HSE06 gives GaAl3As4 (P63mc) a net spin moment of 0.0 μB/atom.
r2SCAN predicts that fergusonite LuNbO₄ (#15) (calculated at 300 K) has a frequency below which phonons contribute 50% of κL of 66 cm^-1 and a frequency below which phonons contribute 90% of κL of 309 cm^-1.
r2SCAN+D3(BJ) predicts that MgAu2F8 (C2/m) (-3% biaxial strain in the (001) plane) has an energy difference ΔE with respect to the unstrained lattice of 12.22 meV/atom and a mean in-plane stress (negative in compression) of -5.147 GPa.
r2SCAN+rVV10 gives K₃Lu₂As₃ (#11) an energy above the convex hull of 129 meV/atom, a cohesive energy per atom of 3.60 eV/atom and a D_calc of 4.26 g/cc.
r2SCAN+rVV10 gives Bi₄GeS₇ (#8) an energy offset between the first and second valence bands of 0.37 eV.
r2SCAN predicts that UTeF (#187) has a transport spin polarization of 77 %.
r2SCAN+U gives Ga₂O₃ (#24) an atomic volume of 10 Å^3/atom. Experiment gives Ga2O3 (C2/m) a volume of 10.44 Å³/atom (273 K, diffraction).
r2SCAN+rVV10 gives YCu₅(101̄0) grown on Cu₃PSe₄(010) a closest atomic contact across the interface of 2.29 angstrom and an interface dipole potential of -1.40 eV.
r2SCAN+rVV10 predicts that Ba(NH₃)₂(BH₄)₂ (#30) has a conduction-band effective mass along b of 0.59 m_0, an effective mass of electrons along the crystallographic a axis of 0.67 m_0 and an electron effective mass along [001] of 0.69 m_0.
r2SCAN predicts that La₃HfN₄ (#31) has a La 5d PDOS per atom integrated over occupied states of 1.5, an occupied La 5d band centre relative to EF of -3.62 eV, a La 4f PDOS per atom integrated over occupied states of 0.2, an occupied La 4f band centre relative to EF of -3.15 eV, a Hf 5d PDOS per atom integrated over occupied states of 2.1 and an occupied Hf 5d band centre relative to EF of -4.05 eV.
r2SCAN gives the (411) surface of Ba3Ag4Sn4 (Immm) an electron work function of 3.4 eV.
r2SCAN predicts that TiO₂ (#62) has an elastic constant C11 of 18.1 GPa, an elastic constant C12 of -14.6 GPa, an elastic constant C13 of 4.1 GPa, an elastic constant C22 of 133 GPa, an elastic constant C23 of 63.4 GPa and an elastic constant C33 of 60.2 GPa.
HSE06 predicts that the Sn-Mg pair (Sn_Zn–Mg_Zn) in wurtzite ZnO has an association energy for (Mg_Zn–Sn_Zn)⁺² from Mg_Zn⁰ + Sn_Zn⁺² (positive means attraction) of -0.01 eV and an association energy for (Mg_Zn–Sn_Zn)⁺¹ from Mg_Zn⁰ + Sn_Zn⁺¹ (positive means attraction) of -0.02 eV.
optPBE-vdW predicts that Na₂YScSe₄ (#10) has a formation enthalpy of -1.7 eV/atom.
r2SCAN gives Dy5P4S (I4/m) (remark: 4f moments left out) a net spin moment of 0.0 μB/atom.
r2SCAN predicts that BaYTl₂ (#123) has a reflectivity at 450 nm of 53 %, a reflectivity at 550 nm of 60 %, a reflectivity at 633 nm of 63 % and a reflectivity at 650 nm of 63 %.
r2SCAN gives PrNHCl (#186) an effective mass of conduction electrons within the a–b plane of 0.87 m_0 and an electron effective mass along [001] of 1.6 m_0.
r2SCAN gives Cs2UO4 (I4/mmm) an atomic volume of 21 Å^3/atom.
r2SCAN+rVV10 predicts that Hg2NpO4 (P-1) has an energy above the convex hull of 14 meV/atom, a cohesive energy per atom of 4.37 eV/atom, a D_calc of 10.1 g/cc and a DFT+SOC formation energy of -1.861 eV/atom.
r2SCAN predicts that Pd₇Sb₃ (#12) has a real dielectric function ε1(633 nm) of -4.7 and a dielectric loss factor ε″ at 633 nm wavelength of 15.
r2SCAN predicts that FeCo5Ir6 (P2/m) has a formation enthalpy of 0.0 eV/atom.
r2SCAN+rVV10 gives Y8AsTe3S3 (R-3m) a bulk resistivity times mean free path along the axis where the product is largest of 112 ×10⁻¹⁶ Ω m².
r2SCAN predicts that Mg₂B (#166) has a Vzz at the B nucleus of 1.67 ×10²¹ V/m², an electric field gradient asymmetry η at the boron nucleus of 0.00, a magnitude of the B quadrupole coupling constant of 1.64 MHz and a maximum boron nuclear quadrupole resonance (NQR) frequency of 0.820 MHz.
r2SCAN gives YAuGe (P63mc) a K0 of 100 GPa.